Q: What does r2SCAN with spin–orbit coupling give for BaCuSeF (P4/nmm, tetragonal)?
A: The undoped conductivity over relaxation time (a, 900 K) is 0.00031 ×10¹⁸ per Ω m s and the undoped conductivity over relaxation time (c, 900 K) is 5.9e-05 ×10¹⁸ per Ω m s.

Task: estimate the PET-MAD-S 1.6 (machine-learned potential) result for potassium hexafluorotantalate(V) (Fm-3m, cubic).
Answer: lowest optical phonon at the zone centre (negative if imaginary) 22.81 cm⁻¹

Task: estimate the r2SCAN result for Fe2NiGa (P4/mmm).
Answer: volume 11.9 Å³ per atom
In the lab, Fe2NiGa (Fm-3m) shows a volume of 12.07 Å³/atom (diffraction).

Q: What does r2SCAN give for ScRh$_3$O$_6$ (Pca2$_1$, orthorhombic)?
A: The net magnetic moment is 0.00 μB per atom.